- Tl₅Te₂Br (I4/mcm): r²SCAN+rVV10 shear modulus G 13.0 GPa, modulus of elasticity 33.4 GPa, Poisson's ratio 0.28, theoretical density 8.59 g/cc, inverse volume compressibility 25.4 GPa, A^U 0.05
- ScMgPd₄In₂ (R3̄m): r2SCAN shear modulus G 41.2 GPa, modulus of elasticity 112 GPa, Poisson's ratio 0.35, theoretical density 8.83 g/cc, inverse volume compressibility 126 GPa, A^U 1.6
- BaPdZn₃ (Cmcm): r2SCAN shear modulus G 24.3 GPa, modulus of elasticity 63.0 GPa, Poisson's ratio 0.30, theoretical density 6.94 g/cc, inverse volume compressibility 51.8 GPa, A^U 0.39
- NbRh₃ (P6₃/mmc): r2SCAN shear modulus G 139 GPa, modulus of elasticity 356 GPa, Poisson's ratio 0.28, theoretical density 11.5 g/cc, inverse volume compressibility 274 GPa, A^U 0.10
- Hf₂TiO₆ (Pbcn): r2SCAN shear modulus G 74 GPa, modulus of elasticity 194 GPa
- MnCo₃Ge₂ (P3̄m1): r2SCAN shear modulus G 66 GPa
- Ni₃Pt₄Al₂ (C2/m): r2SCAN shear modulus G 76.2 GPa, modulus of elasticity 205 GPa, Poisson's ratio 0.34, theoretical density 14 g/cc, inverse volume compressibility 218 GPa, A^U 0.72
- CuZn₄ (I4/m): r2SCAN shear modulus G 29.2 GPa, modulus of elasticity 80.4 GPa, Poisson's ratio 0.38, theoretical density 8.12 g/cc, inverse volume compressibility 108 GPa, A^U 0.32
- YScGa (P-62m): r2SCAN shear modulus G 43.3 GPa, modulus of elasticity 107 GPa, Poisson's ratio 0.24, theoretical density 4.71 g/cc, inverse volume compressibility 68.5 GPa, A^U 0.87
- Zr3TaAl2C2 (P3m1): r2SCAN shear modulus G 105 GPa, modulus of elasticity 255 GPa, Poisson's ratio 0.21, theoretical density 6.71 g/cc, inverse volume compressibility 147 GPa, A^U 0.09
- Ni2B (I4/mcm): r2SCAN shear modulus G 114 GPa, modulus of elasticity 300 GPa, Poisson's ratio 0.32, theoretical density 8.32 g/cc, inverse volume compressibility 276 GPa, A^U 0.14 [observed: density 7.9 g/cm³ (298 K), bulk modulus 236.8 GPa (powder, high-pressure X-ray diffraction)]
- La₂Pt₂Sn (P4/mbm): r2SCAN shear modulus G 32.1 GPa, modulus of elasticity 86.2 GPa, Poisson's ratio 0.34, theoretical density 10.6 g/cc, inverse volume compressibility 91.6 GPa, A^U 0.36
- Rb₃InAs₂ (Ibam): r²SCAN+rVV10 shear modulus G 9 GPa, modulus of elasticity 24 GPa
- epsilon-FeO(OH) (Pmn2₁): r²SCAN+U shear modulus G 91 GPa, modulus of elasticity 226 GPa
- Sc₂MgTiO (P4/mmm): r2SCAN shear modulus G 62.4 GPa, modulus of elasticity 154 GPa, Poisson's ratio 0.23, theoretical density 3.50 g/cc, inverse volume compressibility 95.3 GPa, A^U 0.36
- Ga2GeO4 (Ama2): r2SCAN shear modulus G 26.8 GPa, modulus of elasticity 68.7 GPa, Poisson's ratio 0.28, theoretical density 4.46 g/cc, inverse volume compressibility 48.2 GPa, A^U 1.9
- Be₃₅FeSe₃₆ (P1): r2SCAN shear modulus G 36 GPa, modulus of elasticity 87 GPa
- YRuGeSi (P2₁/m): r2SCAN shear modulus G 57.0 GPa, modulus of elasticity 149 GPa, Poisson's ratio 0.31, theoretical density 6.61 g/cc, inverse volume compressibility 128 GPa, A^U 1.1
- Cr3P (Pm-3n): r2SCAN shear modulus G 160 GPa, modulus of elasticity 387 GPa, Poisson's ratio 0.21, theoretical density 7.16 g/cc, A^U 0.04 [observed: Cr3P (I-4): density 6.51 g/cm³ (X-ray)]
- Ca₂Pd₇ZnP₃ (I4̄m2): r2SCAN shear modulus G 43.0 GPa, modulus of elasticity 116 GPa, Poisson's ratio 0.35, theoretical density 7.52 g/cc, inverse volume compressibility 129 GPa, A^U 0.11
- Ca2RhCuSn4 (Amm2): r2SCAN shear modulus G 29.1 GPa, modulus of elasticity 75.9 GPa, Poisson's ratio 0.30, theoretical density 6.63 g/cc, inverse volume compressibility 61.8 GPa, A^U 0.88
- Ba₂ThS₆ (P4₂/nmc): r2SCAN shear modulus G 13 GPa, modulus of elasticity 35 GPa
- CuSnAsS₄ (Imma): r2SCAN shear modulus G 34.6 GPa, modulus of elasticity 90.4 GPa, Poisson's ratio 0.31, theoretical density 4.52 g/cc, inverse volume compressibility 78.2 GPa, A^U 0.27
- Ca3Pd2Ga9 (Immm): r2SCAN shear modulus G 53.5 GPa, modulus of elasticity 130 GPa, Poisson's ratio 0.22, theoretical density 6.19 g/cc, inverse volume compressibility 76.9 GPa, A^U 0.11
- PdGeTe (Pca2₁): r2SCAN shear modulus G 45.5 GPa, modulus of elasticity 118 GPa, Poisson's ratio 0.29, theoretical density 8.02 g/cc, inverse volume compressibility 94.7 GPa, A^U 0.45
- Ba2CuO2Se (P4/mmm): r2SCAN shear modulus G 40 GPa, modulus of elasticity 101 GPa
- Mn₃O₂(OH)₂ (I2₁3): r²SCAN+U shear modulus G 20 GPa, modulus of elasticity 55 GPa
- Na₂Fe(SO₄)₂·4H₂O (P2₁/c): r²SCAN+U shear modulus G 20.8 GPa, modulus of elasticity 52.7 GPa, Poisson's ratio 0.26, theoretical density 2.44 g/cc, inverse volume compressibility 36.9 GPa, A^U 0.23
- BaCaGa₄O₈ (Imm2): r2SCAN shear modulus G 44.7 GPa, modulus of elasticity 115 GPa, Poisson's ratio 0.29, theoretical density 4.97 g/cc, inverse volume compressibility 91.2 GPa, A^U 0.12
- AuGe₁₃Si₁₇P (Pm): r2SCAN shear modulus G 55.3 GPa, modulus of elasticity 136 GPa, Poisson's ratio 0.23, theoretical density 4.05 g/cc, inverse volume compressibility 85.2 GPa, A^U 0.41
- Ba₂(ClO₂)₄·7H₂O (C2/c): r²SCAN+rVV10 shear modulus G 15.5 GPa, modulus of elasticity 40.0 GPa, Poisson's ratio 0.29, theoretical density 2.92 g/cc, inverse volume compressibility 31.4 GPa, A^U 0.10
- CaNbO₄ (P1̄): r2SCAN shear modulus G 39 GPa, modulus of elasticity 102 GPa